When Zr4ZnSi in P4/mcc, No. 124 is calculated with r2SCAN, the enthalpy of formation is -0.50 eV per atom.
We ran r2SCAN on RbNiRhS3 in P2_1/m, No. 11 (remark: With all its spins parallel, the crystal lies 48 meV per spin above this order in r2SCAN, which is far less than in the model. So its spins don't follow the model, and none of these values can be relied on) and found that its T_CW is -918 K.
When Tl2Nb2O7 in Ima2, No. 46 (gap: HSE06, wavelength: 248, period: 100, width: 30, height: 150) is calculated with Meep, on r²SCAN with the gap of HSE06, the wire-grid polarisation extinction ratio for 248 nm light is 32.7 dB and the WGP transmittance at 248 nm is 35 %.
When GaCrF6 in R-3, No. 148 (600 K) is calculated with r²SCAN+U, the cubic force at classical thermal amplitudes (% of harmonic) is 25, the four-phonon scattering as a percentage of all scattering of heat-carrying phonons is 13 and the tunnelling contribution as a percentage of thermal conductivity is 9.
We ran r2SCAN on TaVGaC in P-3m1 and found that its electronic density of states N(E_F) with SO coupling is 0.49 per eV per atom.
When ScBiO3 in Cc, No. 9 is calculated with PBEsol, the volume is 13.5 Å³/atom. Experiment gives ScBiO3 (C2) a volume of 13.73 Å³/atom (diffraction).
When Co15O28 in P-1, No. 2 is calculated with r²SCAN+U shifted to the HSE06 gap, the refractive index n at 52° from [100] (λ = 589 nm) is 2.58, the refractive index n at 40° from [100] (λ = 589 nm) is 3.65 and the 589 nm refractive index for polarization 36° off the c-axis is 3.87.
We ran r²SCAN+rVV10 on C12H16N6Zn in Fddd, No. 70 and found that its vib. free energy (50 K) is 214 meV/atom, its vib. free energy (100 K) is 213 meV/atom, its vib. free energy (200 K) is 208 meV/atom, its vib. free energy (298 K) is 198 meV/atom, its vib. free energy (600 K) is 150 meV/atom and its vib. free energy (1000 K) is 50 meV/atom.
We ran HSE06 on MgHfAg4 in Cmmm, No. 65 (3 GPa) (remark: without LO-TO splitting) and found that its maximum zone-center phonon frequency (no LO-TO splitting) is 239 cm-1.
We ran r2SCAN on Nb6PtIn in Pm-3, No. 200 and found that its enthalpy of formation is -0.24 eV per atom.
When MgNbRhIr in F-43m, No. 216 is calculated with r2SCAN, the interband part of Im ε(ω) at a photon energy of 0.5 eV is 87, the interband part of Im ε(ω) at a photon energy of 0.75 eV is 44, the interband part of Im ε(ω) at a photon energy of 1 eV is 17, the interband part of Im ε(ω) at a photon energy of 1.25 eV is 15, the interband part of Im ε(ω) at a photon energy of 1.5 eV is 19 and the interband part of Im ε(ω) at a photon energy of 2 eV is 19.
We ran r2SCAN on CdInCrS4 in Imma, No. 74 and found that its minimum optical vibrational frequency is 65 cm-1.
When LaYCo in Immm, No. 71 (under uniaxial strain of -0.8% in the [100] direction) is calculated with PET-OMat-S (machine-learned potential), the softest optical mode frequency at q = 0 (negative if unstable) is 38.78 cm-1.
When C(100) (Fd-3m) covered by ZnGa2O4(100) (Fd-3m) is calculated with r²SCAN+rVV10, the shortest film–substrate distance is 1.22 Å.
We ran r²SCAN+rVV10 with HSE06 band edges on KTaO3(100) (Pm-3m) on CaS(100) (Fm-3m) and found that its valence band offset E_v(film) − E_v(substrate) is -2.07 eV and its conduction band offset E_c(film) − E_c(substrate) is -2.04 eV.
We ran HSE06 on Mg4Sb2O9 in P-3c1, No. 165 and found that its optical permittivity ε_opt is 3.29, its index of refraction is 1.81, its optical birefringence is 0.003, its normal-incidence reflectivity from ε_∞ is 0.084 and its electronic polarizability is 16.7 Å³ per formula unit.
When perovskite GdTiO3 is calculated with PBEsol+U, the optical permittivity ε_opt is 5.80, the ε_0 − ε_∞ is 14.9, the index of refraction is 2.41, the optical birefringence is 0.046, the normal-incidence reflectivity from ε_∞ is 0.171 and the electronic polarizability is 8.64 Å³ per formula unit.
We ran r2SCAN on ScAg2Zn in F-43m, No. 216 and found that its ħω_p (intraband, unscreened) is 5.32 eV, its lowest volume plasmon energy E_p is 11.24 eV, its plasmonic quality factor −ε_1/ε_2 at 633 nm is 0.58, its solar absorptivity of the opaque material is 37 %, its T_vis of a 10 nm film is 44 % and its mean imaginary part of the interband dielectric function from 800 to 2500 nm is 28.
We ran HSE06 on ScSnF7 in P21/c and found that its theoretical lowest direct bandgap is 7.68 eV, its theoretical electronic band gap E_g with SOC included is 7.67 eV and its theoretical direct band gap with SOC is 7.67 eV.
We ran r²SCAN+rVV10 shifted to the HSE06 gap on C2H4AgN5O5 in Cc, No. 9 and found that its static refractive index n(0) is 1.73, its optical permittivity ε_opt is 2.99, its refractive index at a wavelength of 589 nm is 1.76, its optical anisotropy Δn in the long-wavelength limit is 0.140, its 589 nm birefringence is 0.148 and its Abbe number is 39.
When hole transport in Zr2SeS3 in C2/m, No. 12 is calculated with HSE06 + SOC, the S (300 K, doping 1e+18 cm⁻³) is 456 μV/K, the S (300 K, doping 1e+19 cm⁻³) is 268 μV/K, the S (300 K, doping 1e+20 cm⁻³) is 140 μV/K and the S (300 K, doping 1e+21 cm⁻³) is 42 μV/K.
We ran r2SCAN on C40 NbSi2 in P6222 and found that its London magnetic penetration depth of the defect-free crystal (r2SCAN plus any SOC correction) is 66 nm, its ξ_clean (r²SCAN, incl. spin-orbit coupling correction, if any) is 2064 nm, its λ⟨ω²⟩ (r2SCAN, with any SOC correction) is 366 meV² and its electron-phonon-coupling-weighted log-average phonon energy is 28.5 meV.
We ran WC on Au3InBi in P3m1, No. 156 (+3% biaxial strain parallel to (0001)) (remark: doubtful) and found that its strain energy is 15.82 meV/atom.
We ran r2SCAN on ZrTiSbP in P-3m1, No. 164 and found that its interband part of Im ε(ω) at a photon energy of 3 eV is 19 and its interband part of Im ε(ω) at a photon energy of 5 eV is 8.0.
When Co8Ni3 in C2/m, No. 12 is calculated with r2SCAN, the elastic constant C44 is 150 GPa, the elastic constant C55 is 85.1 GPa, the elastic constant C66 is 158 GPa, the elastic constant C15 is -56.9 GPa, the elastic constant C25 is 6.7 GPa and the elastic constant C35 is 56.1 GPa.
We ran HSE06 on hafnon (hafnium(IV) silicate) and found that its theoretical electronic band gap is 7.27 eV. When HfSiO4 (amorphous) is measured, the band gap is 6.0 eV.
When NiV2O6 in P-31m is calculated with HSE06, the optical permittivity ε_opt is 7.85, the index of refraction is 2.80, the optical birefringence is 0.676, the normal-incidence reflectivity from ε_∞ is 0.225 and the electronic polarizability is 14.6 Å³ per formula unit.
When Zr2AuIn in I4/mmm, No. 139 is calculated with r2SCAN, the plasma energy ħω_p is 4.30 eV, the root mean square (RMS) electron velocity on the Fermi surface is 4.55 ×10⁵ m/s, the ρ_0λ product is 13.1 ×10⁻¹⁶ Ω m², the minimum plasma energy ħω_p is 3.19 eV, the ω_p,max is 4.75 eV and the product of bulk resistivity and mean free path (ρ_0λ) along the optimal axis is 10.6 ×10⁻¹⁶ Ω m².
We ran r2SCAN on MgRh2RuO6 in R3, No. 146 and found that its theoretical electronic band gap is 0.20 eV.
When Ba4Ti3O10 in Fmm2, No. 42 is calculated with r2SCAN, the mean atoms-in-molecules (AIM) charge on Ba is 1.56 e, the mean atoms-in-molecules (AIM) charge on Ti is 2.29 e and the mean atoms-in-molecules (AIM) charge on O is -1.31 e.
When La2MgCo9 in R3m, No. 160 is calculated with r2SCAN, the main component V_zz of the EFG tensor at Mg is -0.05 ×10²¹ V/m², the (V_xx − V_yy)/V_zz at the Mg site is 0.00, the Mg quadrupolar coupling magnitude is 0.217 MHz and the highest Mg NQR frequency is 0.065 MHz.
When HfZr8 in I4/mmm is calculated with r2SCAN, the main component V_zz of the EFG tensor at Hf is 0.47 ×10²¹ V/m², the (V_xx − V_yy)/V_zz at the Hf site is 0.00, the Hf quadrupolar coupling magnitude is 38.6 MHz and the highest Hf NQR frequency is 8.28 MHz.